Simulation summary

DFT (r2SCAN) gives BiAuOTe (P4/nmm) a hole mass (in the ab plane) of 0.30 m_e and a hole mass (along c) of 2.1 m_e.

DFT (r2SCAN) gives tetragonal ordered BaHf0.5Ti0.5N2 (P4mm) a mean phonon frequency (Ba) of 95 cm-1, a mean phonon frequency (Hf) of 168 cm-1, a mean phonon frequency (Ti) of 323 cm-1 and a mean phonon frequency (N) of 439 cm-1.

vdW-DF-cx predicts that tetragonal Na2MnGe2Se6 (I4/mcm) has a calculated band gap of 1.0 eV. As measured, it has an optical gap of 1.93 eV (an indirect gap, at an unstated temperature, by UV-vis-NIR spectroscopy).

r2SCAN+rVV10 gives C8H7BrN2 (P21/c) an energy above hull of 285 meV/atom, a cohesive energy of 4.95 eV/atom and a density of 1.84 g/cm³.

r2SCAN+rVV10 shifted to the HSE06 gap gives orthorhombic CsMnSbS3 (Cmcm) a refractive index at 589 nm (along a) of 3.12, a refractive index at 589 nm (along b) of 2.77 and a refractive index at 589 nm (along c) of 1.81.

DFT (r2SCAN) gives tetragonal Y2Co2Ag (P4/mbm) a volume of 20 Å³ per atom.

r2SCAN+U predicts that trigonal Cs2Cr(NO3)5 (P3221) has a shear modulus of 5.4 GPa, a Young's modulus of 14.2 GPa, a Poisson ratio of 0.32, a density of 2.90 g/cm³, a hydrostatic bulk modulus of 11.4 GPa and a universal anisotropy index of 1.5.

DFT (r2SCAN) predicts that orthorhombic ordered Hf0.5Ti0.5W7 (Cmmm) has a states at Fermi level with spin-orbit coupling of 0.37 per eV per atom and a cohesive energy with spin-orbit coupling of 7.32 eV/atom.

DFT (r2SCAN) predicts that monoclinic ordered AgBSe0.5S1.5 (C2) (600 K) has a lattice thermal conductivity (a) of 0.90 W/(m K), a lattice thermal conductivity (b) of 0.94 W/(m K) and a lattice thermal conductivity (c) of 0.89 W/(m K).

DFT (r2SCAN) predicts that orthorhombic Ba6Ir2In (Immm) has a mean Bader charge (Ba) of 0.89 e, a mean Bader charge (Ir) of -1.68 e and a mean Bader charge (In) of -1.78 e.

DFT (r2SCAN) predicts that orthorhombic PtCu2Ag (Cmmm) has an elastic constant (C11) of 245 GPa, an elastic constant (C12) of 164 GPa, an elastic constant (C13) of 117 GPa, an elastic constant (C22) of 184 GPa, an elastic constant (C23) of 158 GPa and an elastic constant (C33) of 251 GPa.

r2SCAN+SOC predicts that CB electrons in tetragonal La2Ti2O5S2 (I4/mmm) (remark: The undoped crystal's own electrons and holes change the coefficient by 10 μV/K or more up to 10¹⁸ per cm³ at 900 K, and the second set's often at heavier doping and lower temperature too. Those values hang on the gap, and on giving electrons and holes the same relaxation time. r2SCAN usually makes a gap too narrow. HSE06 gives these bands a gap of 1.98 eV) has a highest power factor over relaxation time (300 K) of 9.4 ×10¹⁰ W/(m K² s), a highest power factor over relaxation time (600 K) of 18 ×10¹⁰ W/(m K² s) and a highest power factor over relaxation time (900 K) of 26 ×10¹⁰ W/(m K² s).

DFT (r2SCAN) gives rhombohedral Li2CaCdCl6 (R3) a nearest neighbours (Li–Cl) of 2.47 Å, a nearest neighbours (Cd–Cl) of 2.60 Å and a nearest neighbours (Ca–Cl) of 2.70 Å.

DFT (r2SCAN) gives tetragonal Sr2MgRh4Bi3 (P-4m2) a bulk modulus of 87 GPa.

r2SCAN+rVV10 predicts that triclinic C16H14O4 (P-1) has an electron mass (along a) of 2.8 m_e.

r2SCAN and r2SCAN+rVV10 gives triclinic TeSe3O (P1) a largest Pockels coefficient of 19.1 pm/V, a largest n3r of 583 pm/V and a largest n3r over the permittivity along the field of 24.0 pm/V.

DFT (r2SCAN) predicts that orthorhombic MgNiPt2 (Cmmm) has a colour CIELAB (L*) of 81, a colour CIELAB (a*) of 1, a colour CIELAB (b*) of 1 and a colour CIELAB (C*) of 2.

DFT (r2SCAN) predicts that orthorhombic SrCuN (Pnma) has a hole mass (along b) of 1.8 m_e, a hole mass (along a) of 2.5 m_e and a hole mass (along c) of 5.9 m_e.

DFT (r2SCAN) predicts that trigonal NaLi2LaP2 (P-3m1) (remark: without LO-TO splitting) has a top optical phonon of 394 cm⁻¹.

r2SCAN+rVV10 predicts that I-42d SiO2(101) on C2/c SnNb2O6(001) has a shortest distance across of 1.63 Å.

r2SCAN+U predicts that hexagonal Np(BF4)3 (P63/m) has a field gradient Vzz (B) of -0.99 ×10²¹ V/m², a field gradient's asymmetry (B) of 0.06, a quadrupole coupling size (B) of 0.969 MHz and a highest NQR line (B) of 0.485 MHz.

DFT (r2SCAN) gives SmGd3Al4O12 (Pm) an electrons per atom (filled shells, Al 3p) of 0.7, a band centre from the valence band top (filled shells, Al 3p) of -3.76 eV, an electrons per atom (filled shells, O 2p) of 5.0 and a band centre from the valence band top (filled shells, O 2p) of -2.10 eV.

r2SCAN+rVV10 predicts that monoclinic ordered K1.5Li0.5PaSe3 (C2/m) has a largest spin moment within a sphere of 0.98 μB.

DFT (r2SCAN) gives Y6Al2ON (Fm-3m) a bulk modulus of 91 GPa.

DFT (r2SCAN) predicts that monoclinic VCo2Ni8 (C2/m) has an energy of formation of -0.1 eV per atom.

DFT (r2SCAN) gives tetragonal ScHfZr4Ge4 (P4/m) a volume of 19 Å³ per atom.

r2SCAN+rVV10 gives monoclinic GaSiSe3 (C2/m) a hole mass (along b) of 0.62 m_e, a hole mass (at 9° from a) of 0.86 m_e and a hole mass (at 9° from the normal to the ab plane) of 1.6 m_e.

r2SCAN+rVV10 gives a film of YPt3 (110) on YN (100) (remark: this method failed a lab check: work of separation) a work of separation of 2.51 J/m².

DFT (r2SCAN) gives Sr2Rh3PtAs4 (P-4m2) a states at Fermi level with spin-orbit coupling of 0.57 per eV per atom.

r2SCAN+rVV10 predicts that Ac2GeBr2 (R-3m) has a distance to the next valence band of 0.00 eV.

DFT (r2SCAN) gives tetragonal Mg3Au4In (P4/mmm) a states at the Fermi level per eV per atom of its element (Au 5d) of 0.051, a states at the Fermi level per eV per atom of its element (In 5s) of 0.090 and a states at the Fermi level per eV per atom of its element (In 5p) of 0.44.

MS1 predicts that AgIn5 (I4/mcm) (at 3 GPa) has a calculated band gap of 0.0 eV.